Simulation summary

At the r²SCAN+rVV10, harmonic, at constant volume level, rock-salt cadmium sulfide (CdS) shows a molar heat capacity at constant volume at 298 K (harmonic, r²SCAN) of 47.4 J/(mol K). Experimentally, CdS (P63mc) has a heat capacity of 47.38 J/(mol K) (300 K, handbook value).
According to r²SCAN+rVV10, harmonic, at constant volume, monoclinic Cu<sub>2</sub>HgSSnTe<sub>3</sub> [Cm] has a molar heat capacity at constant volume at 298 K (harmonic, r²SCAN) of 191.2 J/(mol K).
According to harmonic phonons (r²SCAN, with PBEsol+U's Born charges), β-MnO2 [P42/mnm] has a molar heat capacity at constant volume at 298 K (harmonic, r²SCAN) of 51.6 J/(mol K) and a harmonic vibrational heat capacity per unit volume at 298 K calculated with r2SCAN of 3.108 MJ/(m³·K). When MnO2 (P42/mnm) is measured, the heat capacity is 54 J/(mol K) (β, 298 K).
According to r²SCAN, harmonic, at constant volume, half-Heusler ThNiSn (element: Ni) has a molar heat capacity at constant volume at 298 K (harmonic, r²SCAN) of 72.6 J/(mol K).
At the r²SCAN, harmonic, at constant volume level, BiScO3 [C2/c] shows a molar heat capacity at constant volume at 298 K (harmonic, r²SCAN) of 101.0 J/(mol K).
According to r²SCAN, harmonic, at constant volume, rhombohedral Th$_{3}$CO$_{4}$ [R$\bar{3}$m, #166] has a molar heat capacity at constant volume at 298 K (harmonic, r²SCAN) of 167.2 J/(mol K).
At the r²SCAN+rVV10, harmonic, at constant volume level, cubic CoSn$_{3}$F$_{3}$ [Im$\bar{3}$, #204] (element: Sn) shows a molar heat capacity at constant volume at 298 K (harmonic, r²SCAN) of 162.4 J/(mol K).
At the r²SCAN+rVV10, harmonic, at constant volume level, rhombohedral Ca$_{4}$Sc$_{3}$N$_{5}$ [R$\bar{3}$m, #166] shows a molar heat capacity at constant volume at 298 K (harmonic, r²SCAN) of 244 J/(mol K).
According to r²SCAN, harmonic, at constant volume, tetragonal barium trisulfide (BaS3) [P$\bar{4}$2$_{1}$m, #113] (element: Ba) has a molar heat capacity at constant volume at 298 K (harmonic, r²SCAN) of 90.8 J/(mol K).
At the r²SCAN, harmonic, at constant volume level, tetragonal Sc$_{4}$Al$_{2}$O [I4/mmm, #139] shows a molar heat capacity at constant volume at 298 K (harmonic, r²SCAN) of 154.0 J/(mol K).
According to r²SCAN, harmonic, at constant volume, cubic BaHg [Pm$\bar{3}$m, #221] has a molar heat capacity at constant volume at 298 K (harmonic, r²SCAN) of 49.6 J/(mol K).
At the r²SCAN, harmonic, at constant volume level, cubic yttrium oxyfluoride (YOF) [F$\bar{4}$3m, #216] shows a molar heat capacity at constant volume at 298 K (harmonic, r²SCAN) of 61.5 J/(mol K).